Simulation summary

HSE06 hybrid DFT gives LiMgSb in P63mc a calculated Eg of 1.60 eV.

HSE06 hybrid DFT gives TlSr2MnCl8 in P2/m a calculated Eg of 1.01 eV.

r2SCAN meta-GGA predicts that rhombohedral chromium(III) selenide (-2% biaxial strain in the (0001) plane) has a calculated Eg of 0.00 eV.

HSE06 hybrid DFT predicts that AcAgS2 in P-421m has a calculated Eg of 2.22 eV.

r2SCAN meta-GGA predicts that Ti2SbN in Cmcm has a calculated Eg of 0.00 eV.

r2SCAN meta-GGA gives NaSn2Te3 in Immm a calculated Eg of 0.00 eV.

HSE06 hybrid DFT predicts that BaCr4S7 in P21/c has a calculated Eg of 1.56 eV.

B3LYP predicts that ilmenite (iron(II) titanate) has a calculated Eg of 2.63 eV.

Measurements on Ba2InSbSe5 (Cmc21) find an optical gap of 1.92 eV (at an unstated temperature). HSE06 hybrid DFT gives Ba2InSbSe5 in Cmc21 (on the r2SCAN+rVV10 structure) a calculated Eg of 1.48 eV.

HSE06 hybrid DFT predicts that Gd15AcBi16O48 in R3 has a calculated Eg of 3.83 eV.

HSE06 hybrid DFT predicts that a random solid solution of Ga0.133Bi1.867Te3 in R-3m has a calculated Eg of 0.99 eV.

r2SCAN meta-GGA gives samarium oxysulfide (Sm2O2S) in P-3m1 (remark: 4f levels left out) a calculated Eg of 3.25 eV.